DFT results

As2O3 in C2 by r2SCAN+rVV10 -> mass density 3.98 g/cm3, formation energy ΔE_cp relative to the most competing phases 15 meV atom⁻¹, cohesive energy (E_coh) 4.22 eV per atom; vs experiment: As2O3 (phase not stated): density = 3860 kg/m³ (293 K); As2O3 (arsenolite, Fd-3m): cohesive energy = 4.1007 eV per atom (0 K)
LiZnSbO4 in Imma by r²SCAN -> electron effective mass m* 0.33 m₀
BaCu2Te2 in Pnma, temperature: 600 by self-consistent phonons (a learned potential corrected by r2SCAN, on DFT's structure as the potential relaxed it when warm) -> lowest static phonon frequency in the supercell at 600 K (SCPH, r2SCAN-corrected potential) 21 cm-1, static-limit frequency of the lowest-lying mode that doubles the unit cell, from SCPH at 600 K with a machine-learned potential corrected to the r2SCAN level 21 cm-1, static SCPH frequency of the lowest zone-center optical mode at 600 K using an r2SCAN-corrected MLIP 31 cm-1, anharmonicity measure σ at 600 K from SCPH with an r2SCAN-corrected potential 0.49, SCPH volume V at T = 600 K with an interatomic potential corrected to the r2SCAN level 26.86 Å^3/atom, F_vib(600 K, SCPH, r2SCAN-corrected MLIP) -235.9 meV atom⁻¹
Ag2PdBr6 in C2/m by HSE06 with spin-orbit coupling -> HSE06+SOC band gap 0.51 eV, valence-band-edge spin splitting calculated with HSE06 0.000 meV, Rashba parameter at the valence band maximum (HSE06) 0.00 eV Å, CB-edge spin splitting Δ_c from HSE06 0.000 meV, α_R (CBM, HSE06) 0.00 eV Å, ΔE_valley (VBM, HSE06) 0.000 meV
CaCdSn2O6 in R3 by HSE -> calculated electronic band gap 3.10 eV
Ag2InAlTe4 in I-4 by r2SCAN+rVV10 -> highest hole effective mass in any crystal direction 0.67 m₀, VB1–VB2 splitting at the VBM 0.11 eV, smallest vertical gap to the next band up among states near the conduction band edge 1.16 eV, minimum energy spacing between the highest and second-highest valence bands near the band edge 0.04 eV, energy of the lowest opposite-spin conduction state above the conduction band minimum 0.00 eV, energy separation between the VBM and the opposite-spin valence band edge 0.00 eV
TlTiF4 in Imma by r²SCAN -> largest site-resolved magnetic moment 0.68 μB, magnetisation μ_0M 0.00 T, energy of the lowest non-ferromagnetic order relative to the ferromagnetic state -18 meV per magnetic atom
LuRhO3 in R-3, no spin by r²SCAN -> enthalpy of formation -2.28 eV per atom; vs experiment: LuRhO3 (Pnma): formation enthalpy = -1180 kJ/mol (at 298 K, by a solid-electrolyte electrochemical cell)
KSnSb in P6_3mc by GGA-PBEsol -> mass density 4.317 g/cm3, mean nearest-neighbour distance 3.107 Å, cell parameter a 4.369 Å, lattice constant c 13.01 Å, mean distance d_avg of the 3 nearest atoms from the Sb site 2.899 Å; vs experiment: a = 4.352, c = 13.14 Å (298 K, powder XRD)
ThFe2Ni3 in P6/mmm by r²SCAN -> enthalpy of formation -0.17 eV per atom
Na2TlBSe4 in I-4 by r²SCAN -> mass density 4.62 g/cm3, formation energy ΔE_cp relative to the most competing phases 44 meV atom⁻¹, cohesive energy (E_coh) 3.22 eV per atom
Lu3GaZr2F20 in C2 by r²SCAN -> ε_s 7.6
Ti5MoSb2 in Pmmm by GGA-PBEsol -> mass density 7.15 g/cm3, Fermi-level density of states 1.38 per eV per atom
Cs2TeI2Cl4 in C2/m by r²SCAN -> ε_∞ 3.89
BaSrSi2O6 in C2/c by HSE -> calculated smallest valence-to-conduction band separation at the same k-point 6.48 eV
RuOsBeO in P3m1, wavelength: 633, thickness: 10 by r2SCAN, from the optical spectrum -> plasma frequency ω_p of the free electrons 5.29 eV
PtPI in F-43m by r2SCAN+rVV10 -> cell volume per atom 27.6 Å^3/atom
tetragonal LaC2 in I4/mmm by DFT-LDA -> electronic density of states near the Fermi level (within about 0.2 eV) 0.330 states/eV per atom, average Fermi velocity 7.487 10⁵ m/s
Ba3HfRe2O9 in P4/mmm by r²SCAN -> cell volume per atom 13.7 Å^3/atom
Li7CuF9 in Fmm2 by r²SCAN -> mass density 3.15 g/cm3, formation energy ΔE_cp relative to the most competing phases 31 meV atom⁻¹, cohesive energy (E_coh) 4.25 eV per atom
Li7NbTe2 in P4/nmm by r²SCAN -> cell volume per atom 21.8 Å^3/atom
CsAgCl2 in Cmme by r²SCAN -> calculated smallest valence-to-conduction band separation at the same k-point 3.32 eV
SnSiSb2 in R3m by DFT-LDA -> elastic tensor component C44 -4.76 GPa
Na3BO3 in Cmcm by GGA-PBE -> mass density 2.47 g/cm3, formation energy ΔE_cp relative to the most competing phases 40 meV atom⁻¹, cohesive energy (E_coh) 4.62 eV per atom
Cs4Ge9 in I4mm by r²SCAN -> calculated electronic band gap 1.85 eV
LiPtF6 in R-3 by r²SCAN -> cell volume per atom 12.0 Å^3/atom
GdPtHg in P-62m by r²SCAN -> magnetic moment 2.48 μB/atom
elpasolite Cs2LiYCl6 in Fm-3m by HSE06, on the structure from r2SCAN+rVV10, of the electrons alone, at long wavelengths -> HSE06 birefringence 0.000, n (HSE06) 1.680; vs experiment: refractive index = 1.81 (at 305 nm)
K2NbO3(OH) in P2_1 by r²SCAN (remark: without LO-TO splitting) -> highest phonon wavenumber at q = 0 (without LO–TO splitting) 3572 cm-1
LiAlP2 in P-42_1m by r2SCANh -> magnetic moment 0.00 μB/atom
inverse perovskite Sr3NSb, +2.4% biaxial strain in the (111) plane by PBEsol on HSE06 bands with spin–orbit coupling -> isotropically averaged electron mobility μ_e at 300 K 119.6 cm2/V·s, electron mobility μ_n (avg. in strained plane, T = 300 K) 119.4 cm2/V·s, electron mobility perpendicular to the strained plane at 300 K 120.2 cm2/V·s, μ_p at 300 K (isotropic average) 135.3 cm2/V·s, average hole drift mobility in the plane of strain at 300 K 115.2 cm2/V·s, μ_p normal to the strained plane at 300 K 175.6 cm2/V·s
Ca4Al3Si3 in P-3m1, (0001) slab, another cut by r²SCAN -> work function 3.12 eV